First-principles data

At the DFT-r2SCAN level, Cl6 Ni2 O4 Sr5 (space group I4/mmm) shows a volume of 21.4 Å³/atom.

At the DFT-r2SCAN level, Cl4 Cr1 I2 W1 (space group P-1) shows a magnetic moment of 0.00 μB/atom.

At the PET-MAD-S 1.6 (machine-learned potential) level, Ruddlesden-Popper Sr2TiO4 (space group I4/mmm) (-0.5% uniaxial strain along [001]) shows an energy relative to the unstrained cell of 0.237 meV/atom and a uniaxial stress, positive in tension of -1.077 GPa.

At the r2SCAN+U+rVV10 level, MnW2I8 (space group C2/m) shows a density of 5.91 g/cm³ and an energy above competing phases of 113 meV/atom.

According to DFT-PBEsol, B1 HfN (+3% [001] uniaxial strain) has a lowest optical phonon at the zone centre (negative if imaginary) of 419.4 cm⁻¹, a resistivity from phonons at 300 K (in the basal plane) of 11.51 μΩ cm, a resistivity from phonons at 300 K (along c) of 16.60 μΩ cm, an electron-phonon coupling constant λ of 0.806 and an electrons' mean free path at 300 K of 5.344 nm. Measurements on unstrained HfN (NaCl type, Fm-3m) find a resistivity of 32 μΩ cm. Measurements on unstrained HfN (fcc, Fm-3m) find a resistivity of 33 μΩ cm.

According to PW91, D022 TiAl3 (space group I4/mmm) (+1% uniaxial strain along [110]) has a density of states within about 0.2 eV of the Fermi level of 0.455 states/eV per atom and a mean Fermi velocity of 4.457 10⁵ m/s.

At the DFT (LDA) level, hexagonal diamond Si (space group P6_3/mmc) (+1% [1-100] uniaxial strain) shows a lowest optical phonon at the zone centre (negative if imaginary) of 98.93 cm⁻¹.

According to r2SCAN with independent particles and HSE06's gap, where absorption reaches 1 per μm, Li3 Mg2 N3 Zn1 (space group Imm2) (gap: HSE06, wavelength: 400, thickness: 500) has a photon energy at which absorption reaches 1 per μm of 3.04 eV.

According to Boltzmann transport at a constant relaxation time (r2SCAN's bands fitted to HSE06's, with spin-orbit coupling), beta-BiI has a peak power factor with holes at 600 K for 10 fs of 9.0 μW/(cm K²), a peak power factor with holes at 600 K for 10 fs along the best axis of 27.6 μW/(cm K²), a Seebeck coefficient without doping at 600 K of -33 μV/K, a conductivity mass with 10²⁰ electrons per cm³ at 600 K of 0.25 mₑ, a Seebeck coefficient with 10²⁰ electrons per cm³ at 600 K from the bands alone of -63 μV/K and a conductivity mass with 10²⁰ holes per cm³ at 600 K of 0.38 mₑ.

According to PBEsol+DMFT at 600 K, paramagnetic, Mg4 Mn1 O5 (space group R-3m) (double counting: following, kelvin: 600) has a gap of the paramagnet by DMFT of 4.9 eV, a paramagnet's largest lasting local moment along one axis by DMFT of 4.8 μB and a largest instantaneous local moment along one axis by DMFT of 4.86 μB.

According to r2SCAN+rVV10, Ge1 O6 Pb1 Te1 (space group P312) has a magnetic moment of 0.00 μB/atom.

According to DFT-HSE06, Br4 Cs2 Pd1 (space group I4/mmm) has a theoretical least direct gap of 2.90 eV.

According to HSE (25% exact exchange, 33% in cubic BN), BP, doped with 10^19.7 cm⁻³ Be, grown at 1100 °C with anion share 0.29 has an acceptor level of 0.0820 eV.

According to DFT (LDA), cubic BaF2 (space group Fm-3m) (pressurized to 4 GPa) has a volume of 17.6 Å³/atom. As measured, BaF2 (Fm-3m) at ambient pressure has a volume of 19.86 Å³/atom (diffraction).

According to DFT-PBEsol, MgZnO2 (space group R3m) (+1.2% biaxial strain in the (0001) plane) has an energy relative to the unstrained cell of 2.501 meV/atom and a mean in-plane stress, positive in tension of 2.991 GPa.

According to DFT-r2SCAN, stannite-type Cu2CdGeTe4 (constrained to the Cu2CdSnTe4 lattice) has a mean distance to the nearest neighbour of 2.662 Å and a mean distance from the Ge site to its 4 nearest neighbours of 2.684 Å.

According to r2SCAN+U, Cu1 F4 Ni1 (space group I4_1md) has a largest atomic moment of 1.73 μB, a magnetisation of 0.00 T and a lead of parallel spins over the best other order of -22.2 meV per magnetic atom.

According to rev-vdW-DF2, PtI2Br2 (space group Cmmm) has a theoretical band gap of 0.11 eV.

At the DFT-r2SCAN level, K2 O9 Ta2 W1 (space group Cm) (NSP calculation) shows a theoretical band gap of 2.32 eV.

At the PET-OMAD-S (machine-learned potential) level, Ge1 Hf4 S4 Si3 (space group I-42m) shows a volume of 16.4 Å³/atom.

According to DFT-PBEsol, L11 PtCu (+1% equibiaxial strain in (0001)) (remark: without LO-TO splitting) has a highest zone-center phonon of 248 cm-1.

According to DFT (LDA), Heusler TiNi2Ga (space group Fm-3m) has a volume of 11.9 Å³/atom. Experiment gives it a volume of 12.71 Å³/atom (diffraction).

According to DFT-r2SCAN, Lu1 Te4 Y3 (space group Pm-3m) has a magnetic moment of 0.00 μB/atom.

At the DFT-HSE06 level, Al1 F1 Li2 O2 (space group P6_3/mmc) shows a theoretical least direct gap of 8.77 eV.